DFT results

DFT (r2SCAN) gives Li2BaSiO4 (P63cm) a calculated E_g of 5.32 eV. hybrid DFT (HSE06) gives CdPbF6 (R-3) (-1.5% (0001) biaxial strain) (remark: doubtful: it relaxed to a cell whose proportions differ from the given one's by over 8%) a calculated E_g of 4.31 eV. hybrid DFT (HSE06) predicts that AmIF (P4/nmm) has a calculated E_g of 2.69 eV. hybrid DFT (HSE06) gives LiNiO2 (P21/c) a calculated E_g of 2.17 eV. When LiNiO2 (R-3m) is measured, the band gap is 0.4 eV (powder). DFT (r2SCAN) gives LiBa2PuO6 (Fm-3m) a calculated E_g of 2.08 eV. GW (G₀W₀@HSE06) gives ordered BeSe0.5S0.5 (P-4m2) a calculated E_g of 4.38 eV. HISS+SOC predicts that Zr2PtCo3Si4 (P-4m2) has a calculated E_g of 0.00 eV. hybrid DFT (HSE06) predicts that Ag2InF5 (Pnma) has a calculated E_g of 2.80 eV. hybrid DFT (HSE06) predicts that Pb3Zn2STe4 (R3m) (at a pressure of 3 GPa) has a calculated E_g of 0.00 eV. hybrid DFT (HSE06) predicts that CeEu2TaO6 (P21/c) has a calculated E_g of 2.15 eV. DD-r²SCANH gives Tb2H4Se (R-3m) (remark: 4f levels left out) a calculated E_g of 2.24 eV. DFT-LDA predicts that SrAg2GeS2Se2 (C2) (remark: doubtful: the gap is so narrow that the bands may be crossed or inverted) has a calculated E_g of 0.13 eV.